Calculated properties

Calculations on Sc2AgSi2 (space group P4/mbm) with WC yield a volume of 17.4 Å^3/atom.
Calculations on La₂Ni₄CuGe₃ (space group P4̄m2) with r²SCAN yield a volume of 16.8 Å^3/atom.
Calculations on KNaPdF₆ (space group P312) with r²SCAN yield a volume of 16.7 Å^3/atom.
Calculations on Cu₂InBTe₂Se₂ (space group P1) with HSEsol yield a volume of 22.5 Å^3/atom.
With r²SCAN, we obtain for Ba12SrPd7 (space group R-3) a volume of 43.8 Å^3/atom.
With HSE, we obtain for Ag₂ZnSiS₂Se₂ (space group C2) a volume of 22.6 Å^3/atom.
Experiment gives unstrained MgAl2O4 (Fd-3m) a volume of 9.45 Å³/atom (diffraction). Calculations on MgAl₂O₄ (space group R3m) (uniaxial [112̄0] strain of -2.4%) with HSE yield a volume of 9.3 Å^3/atom.
With r²SCAN, we obtain for CaBeZn₂S₄ (space group I4̄2m) a volume of 20.1 Å^3/atom.
With rev-vdW-DF2, we obtain for NbW₃S₄Se₄ (space group P6̄m2) (-3% biaxial strain parallel to (0001)) a volume of 18.7 Å^3/atom.
With r²SCAN, we obtain for Ti3WC4 (space group R-3m) a volume of 10.1 Å^3/atom.
Calculations on Tb₂Au₂Sn (space group P4/mbm) with r²SCAN yield a volume of 23.5 Å^3/atom.
Calculations on MoRh₅Pt₂ (space group Pbam) with r²SCAN yield a volume of 14.3 Å^3/atom.
Calculations on Sc₄AgNi₂Zn (space group R3̄m) with HSE yield a volume of 17.6 Å^3/atom.
With r2SCAN+rVV10, we obtain for Ba₂La₂Se₅ (space group Cmce) a volume of 30.2 Å^3/atom.
With MACE-MPA-0 (machine-learned potential), we obtain for Sc₄La₃GaO₁₂ (space group P1̄) a volume of 14.0 Å^3/atom.
Calculations on Cu₃AuIn (space group Pnma) with r²SCAN yield a volume of 14.8 Å^3/atom.
With r²SCAN, we obtain for Y₃Si (space group Pnma) a volume of 28.1 Å^3/atom.
Calculations on ordered Mg₁.₅Zn₁.₅Pd (space group Cmcm) with r²SCAN yield a volume of 16.4 Å^3/atom.
With r²SCAN, we obtain for ScMo₃ (space group Immm) a volume of 16.6 Å^3/atom.
Experimentally, MoAl5 (P6322) has a volume of 15.43 Å³/atom (diffraction). With GGA-PBEsol, we obtain for MoAl₅ (space group P6₃22) a volume of 15.1 Å^3/atom.
Calculations on IrOsSbTeSeS (space group Pc) with r2SCAN+rVV10 yield a volume of 19.2 Å^3/atom.
Calculations on CdCuZn2O4 (space group P2/m) (at 4 GPa) with PET-MAD-S 1.6 (machine-learned potential) yield a volume of 10.3 Å^3/atom.
With GGA-PBEsol, we obtain for Cu2CdIn2Se5 (space group Cm) a volume of 24.9 Å^3/atom.
With SevenNet-0 (machine-learned potential), we obtain for Au₄InPd₇ (space group P4̄3m) a volume of 20.2 Å^3/atom.